Simulation summary

Formula & Symmetry & Case & experiment & Functional & Remark & Result \\
\hline
monoclinic La$_{4}$RhGa & C2/c & - & - & r²SCAN & - & magnetisation 0.018 T; spin polarisation at Fermi level -6 % \\
tetragonal Cd$_{4}$Te$_{2}$SeS & I-42m & - & - & r2SCAN with spin–orbit coupling & The undoped crystal's own electrons and holes change the coefficient by 10 μV/K or more up to 10¹⁸ per cm³ at 900 K, and the second set's often at heavier doping and lower temperature too. Those values hang on the gap, and on giving electrons and holes the same relaxation time. r2SCAN usually makes a gap too narrow. HSE06 gives these bands a gap of 1.16 eV & undoped Seebeck coefficient (600 K) -477 μV/K; undoped Seebeck coefficient (900 K) -324 μV/K \\
tetragonal ThPtSi & I4$_{1}$md & - & - & r²SCAN & - & electrons per atom (filled shells, Th 6d) 2.7; band centre from the Fermi level (filled shells, Th 6d) -2.72 eV; electrons per atom (filled shells, Th 5f) 0.5; band centre from the Fermi level (filled shells, Th 5f) -1.98 eV; electrons per atom (filled shells, Pt 5d) 8.8; band centre from the Fermi level (filled shells, Pt 5d) -4.08 eV \\
LiCa6Ni3O12 & P1 & - & - & r²SCAN & - & bulk modulus 120 GPa \\
monoclinic CeRuSn & C2/m & - & - & r²SCAN & - & electrons per atom (filled shells, Ce 5d) 2.4; band centre from the Fermi level (filled shells, Ce 5d) -2.83 eV; electrons per atom (filled shells, Ce 4f) 1.1; band centre from the Fermi level (filled shells, Ce 4f) -1.54 eV; electrons per atom (filled shells, Ru 4d) 7.3; band centre from the Fermi level (filled shells, Ru 4d) -2.81 eV \\
orthorhombic CsYMnSe$_{3}$ & Cmcm & - & - & HSE & - & calculated band gap 2.99 eV \\
hexagonal Mg$_{2}$Au & P-62m & - & - & r²SCAN & - & formation energy -0.50 eV per atom \\
BaMg2GeSi & I4mm & - & - & r²SCAN & - & states at the Fermi level per eV per atom of its element (Ba 5d) 0.25; states at the Fermi level per eV per atom of its element (Ge 4s) 0.019; states at the Fermi level per eV per atom of its element (Ge 4p) 0.19; states at the Fermi level per eV per atom of its element (Si 3p) 0.18 \\
tetragonal Li$_{2}$BeGeSe$_{4}$ & I-4 & - & - & r2SCAN with spin–orbit coupling & - & valence split off energy 0.40 eV; valence spin splitting 6 meV; valence spin splitting coefficient α 0.19 eV Å; conduction spin splitting 0.00 meV \\
monoclinic lead(II) arsenate (Pb$_{3}$(AsO$_{4}$)$_{2}$) & P2$_{1}$/c & - & - & r²SCAN & - & electrons per atom (filled shells, Pb 6s) 1.9; band centre from the valence band top (filled shells, Pb 6s) -5.07 eV; electrons per atom (filled shells, Pb 6p) 0.9; band centre from the valence band top (filled shells, Pb 6p) -3.08 eV; electrons per atom (filled shells, As 4s) 0.5; band centre from the valence band top (filled shells, As 4s) -8.36 eV \\
orthorhombic magnesium sesquicarbide (Mg$_{2}$C$_{3}$) & Pnnm & - & - & r²SCAN & - & elastic constant (C44) 27.1 GPa; elastic constant (C55) 40.0 GPa; elastic constant (C66) 107 GPa \\
Sr7CaCo3Fe5O24 & Cm & - & - & r2SCAN+U & - & log moment slope with log volume 0.26; hydrostatic bulk modulus 150 GPa \\
tetragonal CaTi$_{2}$Ir$_{2}$ & I4/mmm & at 2.5 GPa & - & HSE & - & density of states within about 0.2 eV of the Fermi level 0.566 states/eV per atom \\
tetragonal LaNi$_{4}$In$_{6}$ & I-42m & - & - & r²SCAN & - & mean Bader basin volume (La) 22.7 Å³; mean Bader basin volume (Ni) 15.1 Å³; mean Bader basin volume (In) 22.1 Å³ \\
trigonal Cs$_{3}$TlMn$_{2}$Br$_{9}$ & P-3m1 & - & - & r2SCAN+U+rVV10 & - & magnetic moment 0.00 μB per atom \\
tetragonal Cs$_{2}$KMnF$_{6}$ & I4/mmm & - & - & r2SCAN+U & - & mean on site force constant (Cs) 34 N/m; mean on site force constant (K) 62 N/m; mean on site force constant (Mn) 405 N/m; mean on site force constant (F) 85 N/m \\
CuCo$_3$CaB & P6/mmm & - & - & GGA-PBEsol & - & density of states within about 0.4 eV of the Fermi level 1.113 states/eV per atom; spin polarisation near the Fermi level -60.56 %; largest spin moment on one atom 0.872 μB \\
BeAsBr & Cmcm & - & - & r2SCAN+rVV10 & - & mean Bader basin volume (Be) 2.4 Å³; mean Bader basin volume (As) 27.3 Å³; mean Bader basin volume (Br) 35.7 Å³ \\
hexagonal TaZn$_{5}$ & P-62m & - & - & DFT-LDA & - & density of states within about 0.2 eV of the Fermi level 0.527 states/eV per atom \\
non-crystalline Sn$_{0.75}$Zn$_{0.14}$In$_{0.11}$O$_{1.81}$ & - & - & - & r2SCAN+rVV10 & a learned potential made the glass & Cahill-Pohl minimum thermal conductivity at 300 K 0.97 W/(m K); Cahill-Pohl minimum thermal conductivity at high temperature 1.1 W/(m K); longitudinal speed of sound 5.28 km/s; transverse speed of sound 2.70 km/s \\
orthorhombic Y$_{3}$FeO$_{6}$ & Cmc2$_{1}$ & - & - & r2SCAN+U & - & effective density of valence states at 300 K 3e+20 per cm³; distance to the next valence band of its spin 0.00 eV; distance to the valence top of the other spin 0.21 eV \\
non-crystalline silicon yttrium aluminum oxynitride (Y/(Si+Y+Al) = 0.37, Al/(Si+Y+Al) = 0.05, N/(N+O) = 0.23) & - & - & - & HSE & a learned potential made the glass & calculated gap with tail states 4.627 eV \\
hexagonal germanium dioxide & - & - & refractive index = 1.735 (quartz), size of the birefringence = 0.04 (hexagonal); GeO2 (P42/mnm): electronic permittivity = 4.4 (along c) & SG4 & - & lowest optical phonon at the zone centre (negative if imaginary) 117.5 cm⁻¹; mean electronic relative permittivity 3.113; long-wavelength refractive index (mean over directions) 1.764; birefringence (extraordinary less ordinary index) 0.031 \\
NaCl-type hafnium carbide & - & - & - & r2SCAN with spin–orbit coupling & The undoped crystal's own electrons and holes change the coefficient by 10 μV/K or more up to 10²¹ per cm³ at 300 K, up to 10²¹ at 600 K and up to 10²¹ at 900 K, and the second set's often at heavier doping and lower temperature too. Those values, of which some even have their sign reversed, hang on the overlap, and on giving electrons and holes the same relaxation time. r2SCAN can close a real gap. HSE06 gives these bands no gap & undoped Seebeck coefficient (300 K) -11 μV/K; undoped Seebeck coefficient (600 K) -19 μV/K; undoped Seebeck coefficient (900 K) -24 μV/K \\